| formula | cell volume [Å³], experimental |
|---|---|
| Mo3Sb7 (Ir3Ge7 type, Im-3m, 40 atoms per cell) | 882.3 |
| Li3N (P6/mmm, P6/mmm, 4 atoms per cell) | 45.13 |
| K2HgO2 (I4/mmm, 10 atoms per cell, diffraction) | 214.7 |
| Sr2LiCI3N2 (Fd-3m, 144 atoms per cell, 293 K, diffraction) | 3533 |
| CdH3C4S2N3 (Pbca, Z = 8, 200 K, diffraction) | 1680 |
| Ir2Sc (C15, Fd-3m, 24 atoms per cell) | 396.7 |
| Ti3AlN (Pm-3m, Z = 1, powder) | 69.53 |
| BaIn2Au2 (Pnma, 20 atoms per cell, 293 K, diffraction) | 510.2 |
| CrGeTe3 (R-3, hexagonal axes, 30 atoms per cell, polycrystal, X-ray diffraction) | 826.2 |
| Ca3MnZnO6 (R-3c, hexagonal axes, Z = 6, 25 K, neutron powder diffraction) | 767.4 |
| ErFeO3 (Pnma, Z = 4, 295 K, powder XRD) | 224 |
| Cs2NaNdBr6 (cubic elpasolite (K2NaAlF6 type), Fm-3m, 40 atoms per cell) | 1500 |
| HoInAg2 (Fm-3m, 16 atoms per cell, diffraction) | 327.5 |
| InFe2CuSe4 (I-42m, 16 atoms per cell, powder X-ray diffraction) | 382.6 |
| BaCeI4 (C2/c, 24 atoms per cell, diffraction) | 961.3 |
| TbRh2Si2 (I4/mmm, 10 atoms per cell) | 162.2 |